Q: What does HSE06 hybrid DFT give for Cs2Ga6Ge3Te14 (P-3m1)?
A: The calculated least direct gap is 1.24 eV.

Q: What does HSE06 hybrid DFT give for tetragonal TaGaO4 (No. 109)?
A: The calculated least direct gap is 4.05 eV, the calculated band gap with spin-orbit coupling is 4.04 eV and the calculated least direct gap with spin-orbit coupling is 4.04 eV.
In experiments on TaGaO4 (P2/c), the band gap is 4.61 eV (powder, diffuse reflectance).

Task: estimate the HSE06 hybrid DFT result for monoclinic Zn3PAt3 (No. 6).
Answer: calculated least direct gap 2.11 eV, calculated band gap with spin-orbit coupling 1.30 eV and calculated least direct gap with spin-orbit coupling 1.30 eV

Q: What does HSE06 hybrid DFT give for orthorhombic Pu2KBr5 (No. 71)?
A: The calculated least direct gap is 0.75 eV.

Task: estimate the GW (G0W0@r2SCAN) result for monoclinic Sb2Te5 (No. 12).
Answer: calculated least direct gap 0.74 eV, quasiparticle weight at valence top 0.75, quasiparticle weight at conduction bottom 0.76, calculated band gap with spin-orbit coupling 0.53 eV and calculated least direct gap with spin-orbit coupling 0.63 eV

Task: estimate the HSE06 hybrid DFT result for orthorhombic FeLi3O3 (No. 62).
Answer: calculated least direct gap 4.38 eV

Q: What does r2SCAN meta-GGA give for trigonal Cr2AcRbO8 (No. 164)?
A: The calculated least direct gap is 3.18 eV and the calculated band gap with spin-orbit coupling is 3.12 eV.

Q: What does HSE06 hybrid DFT give for orthorhombic CdMgS2 (No. 65)?
A: The calculated least direct gap is 3.31 eV and the calculated band gap with spin-orbit coupling is 3.30 eV.

Task: estimate the HSE06 hybrid DFT result for monoclinic C13H13ClN2O2 (No. 4).
Answer: calculated least direct gap 4.09 eV and calculated band gap with spin-orbit coupling 4.03 eV

Q: What does r2SCANh give for orthorhombic TiKOF3 (No. 40)?
A: The calculated least direct gap is 5.33 eV, the density is 2.95 g/cm³ and the energy above competing phases is 56 meV/atom.

Q: What does HSE06 hybrid DFT give for orthorhombic Fe5O7F3 (No. 31)?
A: The calculated least direct gap is 1.36 eV.

Task: estimate the r2SCAN+U result for orthorhombic Pd3MnO6 (No. 65).
Answer: calculated least direct gap 0.38 eV

Task: estimate the r2SCANh result for tetragonal Th2N2Te (No. 139).
Answer: calculated least direct gap 2.56 eV, calculated band gap with spin-orbit coupling 2.19 eV, density 9.30 g/cm³ and energy above competing phases -376 meV/atom
When it is measured, the density is 9.44 g/cm³ (U2N2Sb type, X-ray density, X-ray diffraction).

Task: estimate the HSE06 hybrid DFT result for monoclinic C4H2O4N2 (No. 14).
Answer: calculated least direct gap 3.81 eV and calculated band gap with spin-orbit coupling 3.78 eV

Task: estimate the HSE06 hybrid DFT result for rhombohedral PuTh3O8 (No. 166).
Answer: calculated least direct gap 2.93 eV

Q: What does r2SCAN+rVV10 give for trigonal ThRbCsCl6 (No. 163)?
A: The calculated least direct gap is 5.30 eV and the calculated band gap with spin-orbit coupling is 5.23 eV.

Task: estimate the HSE06 hybrid DFT result for triclinic C17H13NO5 (No. 2).
Answer: calculated least direct gap 2.81 eV and calculated band gap with spin-orbit coupling 2.74 eV

Task: estimate the HSE06 hybrid DFT result for tetragonal BeZnMg2Te4 (No. 121).
Answer: calculated least direct gap 2.80 eV

Q: What does DFT (PBEsol) give for orthorhombic MgB2C2 (No. 60)?
A: The calculated least direct gap is 0.89 eV.

Task: estimate the HSE06 hybrid DFT result for orthorhombic GaGeF5 (No. 71).
Answer: calculated least direct gap 5.74 eV and calculated band gap with spin-orbit coupling 4.63 eV

Task: estimate the r2SCAN meta-GGA result for hexagonal BaBe2BO3F3 (No. 173).
Answer: calculated least direct gap 7.03 eV

Task: estimate the HSE06 hybrid DFT result for cubic Pb2K2O3 (No. 199).
Answer: calculated least direct gap 2.44 eV, calculated band gap with spin-orbit coupling 1.75 eV and calculated least direct gap with spin-orbit coupling 1.77 eV

Q: What does HSE06 hybrid DFT give for trigonal Al12CaSi4O27 (No. 147)?
A: The calculated least direct gap is 7.69 eV.

Q: What does HSE06 hybrid DFT give for monoclinic UCrPb2O6 (No. 12)?
A: The calculated least direct gap is 2.91 eV.